amorphous Si69B31 oxynitride with 15% N was studied in r2SCAN+rVV10 (remark: a learned potential made the glass; the cells have voids), where its v_L equals 5.44 km/s and its transverse acoustic velocity equals 3.26 km/s.

Within r2SCAN+rVV10 and r2SCAN, Al2 Te4 Zn1 [P4̄2m, #111] is found to have an electron Fröhlich parameter α_e of 0.474, an e⁻ polaron binding energy of 14 meV, a polaron-renormalized electron effective mass of 0.44 m_0, a Fröhlich coupling constant α for holes of 0.612, a stabilisation energy of the hole polaron of 18 meV and a polaron mass for holes of 0.61 m_0.

Within r2SCAN+U, Ni1 O3 V1 [P1̄, #2] is found to have an elastic modulus c11 of 356 GPa, an elastic modulus c12 of 160 GPa, an elastic modulus c13 of 133 GPa, an elastic modulus c22 of 299 GPa, an elastic modulus c23 of 129 GPa and an elastic modulus c33 of 298 GPa.

Within PBEsol, Cd1 S5 Se1 Zn5 [P3m1, #156] is found to have a directionally averaged hole effective mass (harmonic mean) of 0.397 m_0, a Voigt–Reuss–Hill shear modulus of 28.79 GPa, a Young's modulus (Voigt–Reuss–Hill average) of 76.18 GPa, an elastic stiffness c11 of 110.2 GPa and an elastic stiffness c12 of 54.13 GPa.

Within BEEF-vdW, C₁₀H₁₆N₂S₂ [P1̄, #2] (1 GPa) (remark: doubtful) is found to have an electron effective mass of 1.68 m_0.

Interstitial Mo in WMoS4 [P-6m2] (in the growth that favours it most) was studied in r2SCAN+rVV10 with HSE06 band edges (remark: further charges may be stable), where its charge-state +3 formation energy (E_F at the VB maximum) equals 2.34 eV, its charge-state +2 formation energy (E_F at the VB maximum) equals 2.82 eV, its charge-state +1 formation energy (E_F at the VB maximum) equals 3.69 eV, its charge-state 0 formation energy (E_F at the VB maximum) equals 4.86 eV, its charge-state -1 formation energy (E_F at the VB maximum) equals 5.86 eV and its charge-state -2 formation energy (E_F at the VB maximum) equals 7.87 eV.

rhombohedral perovskite KNbO₃ (+1.5% strain along the [11̄00] axis, no transverse cell relaxation) was studied in HSE06, where its computed E_g equals 3.71 eV.

Within r2SCAN, Be2 Mg1 Se3 [Cc, #9] is found to have a 1D RMS atomic displacement (Be, 0 K) of 7.0 pm, a 1D RMS atomic displacement (Be, 300 K) of 10.0 pm, a 1D RMS atomic displacement (Mg, 0 K) of 5.8 pm, a 1D RMS atomic displacement (Mg, 300 K) of 10.4 pm, a 1D RMS atomic displacement (Se, 0 K) of 4.1 pm and a 1D RMS atomic displacement (Se, 300 K) of 8.7 pm.

C₁₂H₈F₂OS [P1̄, #2] was studied in r2SCAN+rVV10, where its mean atomic volume equals 9.9 Å3/atom. In experiments on it, the volume is 10.34 Å³/atom (150 K, diffraction).

Within PBEsol, Hf2 N2 Nb1 [R3̄m, #166] is found to have an E_form of -1.30 eV per atom.

Within r2SCAN+U, Fe1 Ir1 O6 Sc1 [P3̄1c, #163] is found to have a B_0 of 179 GPa.

Znᵢ diffusion in bixbyite Y₂O₃ (q = +2) was studied in RPA+ on r2SCAN's orbitals (remark: this method missed its lab check), where its migration barrier in all three dimensions equals 0.72 eV.

Au3In2Sn [P21/m] was studied in r2SCAN, where its spectral reflectance R(λ) at 450 nm equals 83 %, its spectral reflectance R(λ) at 550 nm equals 83 %, its spectral reflectance R(λ) at 633 nm equals 82 % and its spectral reflectance R(λ) at 650 nm equals 83 %.

Within r2SCAN with HSE06's shift, a-Te₇₈Sb₂₂ (remark: a learned potential made the glass) is found to have an index of refraction at 1550 nm of 5.227.

Sr2Au6Zn3 [R-3c] was studied in r2SCAN, where its NN Au–Zn separation equals 2.62 Å and its NN Sr–Au separation equals 3.25 Å.

Within r2SCAN shifted to the HSE06 gap, CsTl2In3F12 [R-3m] is found to have a long-wavelength refractive index of 1.56, an optical dielectric constant of 2.43, an index of refraction at 589 nm of 1.58, a Δn (long-wavelength limit) of 0.029, a birefringence at 589 nm of 0.031 and an Abbe number (ν_d) of 39.

Within r2SCAN, MgNiPt2 [Cmmm] is found to have a N(E_F) including spin-orbit coupling of 0.57 per eV per atom and a cohesive energy E_c including the spin-orbit interaction of 4.62 eV per atom.

Within r2SCAN, Al1 O3 Ti1 [R3̄, #148] (under biaxial strain of +1% in the (0001) plane, other dimensions fixed) (remark: without LO-TO splitting) is found to have a highest-frequency Γ mode without LO–TO splitting of 715 cm⁻¹.

Al4 Ca1 [I4/mmm, #139] was studied in r2SCAN, where its E_form equals -0.22 eV per atom.

Within AM05, a neutral Sr vacancy defect (VSr) in Ba1 F8 Sr2 Zn1 [P2/m, #10] (relative to the pure elements, supercell of 36 atoms) (remark: doubtful: it includes the strain energy of another functional's geometry) is found to have a defect formation energy of 12.76 eV.

YNbGa [P4/nmm] was studied in r2SCAN, where its unscreened free-carrier plasma energy ħω_p equals 3.64 eV, its smallest principal Drude plasma energy ħω_p equals 1.59 eV, its position of the lowest plasmon resonance equals 15.30 eV, its −ε_1/ε_2 at 633 nm equals 0.02, its total solar absorptance of an opaque surface equals 44 % and its visible transmittance T_vis at a film thickness of 10 nm equals 26 %.

Within r2SCAN, CdZnGe2As4 [I-4] is found to have a NN Ge–As separation of 2.44 Å, a NN Zn–As separation of 2.48 Å and a NN Cd–As separation of 2.61 Å.

LiAgHgTaTe4 [P222] was studied in HSE06 (remark: doubtful: it includes the strain energy of another functional's geometry), where its E_form equals -0.37 eV per atom.

Within r2SCAN, Ge1 O2 Y3 [Immm, #71] is found to have an unscreened free-carrier plasma energy ħω_p of 4.09 eV, a smallest principal Drude plasma energy ħω_p of 3.35 eV, a position of the lowest plasmon resonance of 11.03 eV, a total solar absorptance of an opaque surface of 54 %, a visible transmittance T_vis at a film thickness of 10 nm of 55 % and a hyperbolic window width of 0.00 eV.

Within PBE+D3, diaoyudaoite (NaAl₁₁O₁₇) is found to have a B_0 of 154 GPa. Experiment gives it a bulk modulus of 150 GPa (β-Al2O3).

Within r2SCAN + spin-orbit coupling, WMoTe2Se2 [P-6m2] is found to have a r2SCAN band gap with spin-orbit coupling of 0.14 eV.

Holes in Al1 O3 Si1 [P3̄1m, #162] was studied in HSE06 + spin-orbit coupling, where its Seebeck coefficient (1e+18 cm⁻³ doping, 900 K) equals 687 μV/K, its Seebeck coefficient (1e+19 cm⁻³ doping, 900 K) equals 489 μV/K, its Seebeck coefficient (1e+20 cm⁻³ doping, 900 K) equals 298 μV/K and its Seebeck coefficient (1e+21 cm⁻³ doping, 900 K) equals 145 μV/K.

Be1 Hf1 Te1 [Cmcm, #63] was studied in r2SCAN, where its E_form equals -0.66 eV per atom.

Within r2SCAN, Mg1 Nb2 O6 [R3, #146] is found to have a mass per unit volume of 4.62 g/cm^3, an energy above the lowest-energy combination of other phases of 75 meV per atom and an E_coh of 6.42 eV per atom. When Mg1 Nb2 O6 (columbite, Pbcn) is measured, the density is 5.04 g/cm³.

As1 Bi1 S3 [Pnma, #62] was studied in r2SCAN+rVV10, where its computed E_g equals 0.89 eV.

In1 La1 Rh2 [P4/mmm, #123] was studied in r2SCAN (remark: metallic, and in good metals electrons carry most of the heat), where its K/μ equals 4.02, its longitudinal wave velocity equals 4.03 km/s, its shear sound velocity equals 1.74 km/s, its mean sound velocity v_m equals 1.97 km/s, its characteristic Debye temperature Θ equals 218 K and its lower limit of lattice thermal conductivity equals 0.58 W/mK.

Within r2SCAN, Fe2 In1 Pt9 [P4/mmm, #123] is found to have a worst-axis ρ_0λ of 21.0 ×10⁻¹⁶ Ω m².